Computed values

crystal; symmetry; case; measured; theory; remark; result
Ti5CoSb2; I4/mcm; -; -; DFT-r2SCAN; -; DOS at E_F 0.94 per eV per atom
BaAg2(011)/gadolinium orthogallate (001) interface; -; -; -; r2SCAN+rVV10; -; "minimum distance across the interface d_min 2.50 Å; interface dipole potential -0.94 eV"
Y4Ir3Ge; Pmm2, orthorhombic; -; -; DFT-r2SCAN; -; "ε_2^inter(3 eV) 12; ε_2^inter(5 eV) 7.2"
Y12Co6Zn; Im-3; -; -; DFT-r2SCAN; -; "Y 4d projected DOS at the Fermi level (states/eV per Y atom) 0.93; Co 3d projected DOS at the Fermi level (states/eV per Co atom) 0.71; Zn 3d projected DOS at the Fermi level (states/eV per Zn atom) 0.005"
C12H13N3O; P-1, triclinic; -; -; r2SCAN+rVV10; -; bulk elastic modulus 12 GPa
YCo2Zn5; Immm, orthorhombic; -; -; DFT-r2SCAN; metallic, and in good metals electrons carry most of the heat; "Pugh's ductility index (B/G) 2.31; compressional wave velocity 4.48 km/s; transverse wave speed c_T 2.35 km/s; Debye velocity 2.62 km/s; T_Debye 312 K; lower limit of lattice thermal conductivity 0.81 W m⁻¹ K⁻¹"
Cr4Ir5Zn; P4/mmm, tetragonal; -; -; DFT-r2SCAN; -; resistivity × MFP, worst axis 23.4 ×10⁻¹⁶ Ω m²
double perovskite La2ZnIrO6; -; -; -; DFT-r2SCAN; -; "electron effective mass for density of states calculations 3.2 m₀; CB effective density of states at 300 K 1.4e+20 cm^-3; ΔE to next CB (same spin) 0.00 eV; energy distance to the bottom of the conduction band of opposite spin 2.11 eV; valence-band hole effective mass 4.6 m₀; DOS effective mass m*_DOS (holes) 4.1 m₀"
Y3Ir2AgIn3; P-62m, hexagonal; under 8 GPa pressure; -; revTPSS; -; near-Fermi-level density of states (DOS, window half-width ≈ 0.2 eV) 0.602 states/eV per atom
SrSn2As2; R-3m, rhombohedral; -; -; r2SCAN+rVV10; -; "Re(ε) at 633 nm 17; ε_2 at 633 nm 14"
CoCuAs; F-43m, cubic; -; -; DFT-r2SCAN; -; formation energy per atom 0.11 eV/atom
Nb3Au2; I4/mmm; +3% uniaxial strain along [001]; unstrained Nb3Au2 (I4/mmm): volume 17.34 Å³/atom (diffraction); OFR2; -; cell volume per atom 17.5 Å^3/atom
Cu5Au; P-62m, hexagonal; -; -; DFT-r2SCAN; -; "second-order elastic constant C11 220 GPa; second-order elastic constant C12 149 GPa; second-order elastic constant C13 112 GPa; second-order elastic constant C33 250 GPa; second-order elastic constant C44 40.2 GPa"
Sr2MgSb2; Cmc21, orthorhombic; oxygen on the antimony site, Wyck. 4a, frac. coords. 0 0.17 0.74; -; r2SCAN+rVV10 with HSE06 band edges; -; "number of unpaired spins in charge state +1 0.00; number of unpaired spins in charge state 0 1; number of unpaired spins in charge state -1 0.00"
Na2PdO2; Immm; Cl on O's site, in the growth that favours it most; -; r2SCAN with HSE06 band edges; further charges may be stable; formation energy with the Fermi level at midgap 3.02 eV
Rb3SrPu2O9; Cm, monoclinic; -; -; r2SCAN+U; -; "Rb 4p PDOS per atom integrated over occupied states 5.9; VBM-referenced center of mass of the occupied Rb 4p partial DOS -9.55 eV; Pu 6d PDOS per atom integrated over occupied states 1.7; VBM-referenced center of mass of the occupied Pu 6d partial DOS -3.56 eV; Pu 5f PDOS per atom integrated over occupied states 4.7; VBM-referenced center of mass of the occupied Pu 5f partial DOS -2.38 eV"